DFT results

LDA predicts that Y3Ru2Ni [P4/mmm] (+2% biaxial strain in the (110) plane) has a mean atomic volume of 18.6 Å³ per atom.

HSE06 predicts that bismuth molybdenum nitride (BiMoN3) [No. 40] (under uniaxial strain of +1% in the [100] direction) has a mean atomic volume of 15.5 Å³ per atom.

r2SCAN+rVV10 gives barium bismuth oxide (BaBi2O4) [No. 166] a mean atomic volume of 20.2 Å³ per atom.

PBE0 predicts that calcium aluminum niobium oxide (CaAlNbO5) [No. 9] has a mean atomic volume of 12.6 Å³ per atom.

r2SCAN gives the Cs-Rb-Cd-Sn compound Cs3RbCd2Sn2 [No. 6] a mean atomic volume of 45.7 Å³ per atom.

PBEsol gives the Be-Ir-Ga compound Be4IrGa [No. 216] a mean atomic volume of 9.5 Å³ per atom.

r2SCAN gives Ag2ZnSiS4 [Pc] (-2% uniaxial strain along [001]) a mean atomic volume of 20.7 Å³ per atom.

LDA gives ZrIrSb [F-43m] (-3.6% biaxial strain in the (001) plane) a mean atomic volume of 19.5 Å³ per atom.

HISS predicts that the Co-Pd-Ni compound CoPdNi4 [No. 156] (remark: doubtful: the cell isn't fully relaxed) has a mean atomic volume of 12.8 Å³ per atom.

MACE-MPA-0 (machine-learned potential) predicts that GaAl2B2Sb5 [R3m] (at 6 GPa) has a mean atomic volume of 23.1 Å³ per atom.

HSE06 gives Cd3Al3Bi3SeS2 [Cm] a mean atomic volume of 29.2 Å³ per atom.

SevenNet-0 (machine-learned potential) gives the Rh-Co-Al compound Rh4CoAl5 [No. 123] a mean atomic volume of 13.2 Å³ per atom.

WC gives Y2HfTiN2O4 [No. 5] a mean atomic volume of 12.2 Å³ per atom.

r2SCAN gives ruthenium aluminum silicide (Ru4Al3Si) [No. 47] a mean atomic volume of 13.0 Å³ per atom.

r2SCAN predicts that the Co-Rh-Pt compound Co12Rh3Pt [No. 160] has a mean atomic volume of 11.8 Å³ per atom.

PET-OMAD-S (machine-learned potential) gives copper indium telluride (CuInTe2) [No. 160] a mean atomic volume of 29.6 Å³ per atom. In the lab, CuInTe2 (I-42d) shows a volume of 29.33 Å³/atom (diffraction).

r2SCAN+rVV10 gives Mn2SeTe [No. 156] (remark: not the ground state) a mean atomic volume of 28.6 Å³ per atom.

r2SCAN predicts that the Sc-Ru-Ga-Al compound Sc2Ru4GaAl [No. 123] has a mean atomic volume of 14.8 Å³ per atom.

PBEsol gives Mg3Zr2TaZn3Sn3 [No. 2] a mean atomic volume of 18.6 Å³ per atom.

r2SCAN predicts that CaGaGe [P63/mmc] has a mean atomic volume of 22.1 Å³ per atom. When it is measured, the volume is 22.31 Å³/atom (diffraction).

LDA predicts that PdTeSe [No. 156] (periodic 3/3 multilayer) has a mean atomic volume of 21.1 Å³ per atom.

HISS predicts that the Mg-Ru-Cu compound Mg2RuCu [No. 123] (+1% equibiaxial strain in (110)) has a mean atomic volume of 15.0 Å³ per atom.

HSE06+D3 gives zinc-blende MgS a mean atomic volume of 21.9 Å³ per atom. As measured, MgS (Fm-3m) has a volume of 17.61 Å³/atom (diffraction).

r2SCAN+U gives Ba3Ho2Cu2PtO10 [C2/m] a mean atomic volume of 14.3 Å³ per atom.

r2SCAN predicts that the Sc-Ru-Zn compound Sc4RuZn [No. 123] has a mean atomic volume of 20.4 Å³ per atom.

MACE-MPA-0 (machine-learned potential) gives the Zr-Ni-Al compound ZrNi6Al [No. 123] (at p = 4 GPa) a mean atomic volume of 12.0 Å³ per atom.

PBEsol predicts that lanthanum nickel arsenide (LaNiAs) [No. 109] has a mean atomic volume of 19.9 Å³ per atom.

r2SCAN gives MgPbZnSe3 [P3m1] a mean atomic volume of 22.7 Å³ per atom.

PET-OMat-S (machine-learned potential) gives calcium nickel germanide (CaNiGe) [No. 129] a mean atomic volume of 19.5 Å³ per atom.

r2SCAN predicts that the La-Mg-Sn compound LaMg6Sn2 [No. 164] has a mean atomic volume of 24.5 Å³ per atom.

HSE06 gives Al4Te5S [No. 8] a mean atomic volume of 32.9 Å³ per atom.

MS2 predicts that monoclinic ZnWO4 has a mean atomic volume of 10.9 Å³ per atom. Experiment gives it a volume of 11.07 Å³/atom (293 K, diffraction).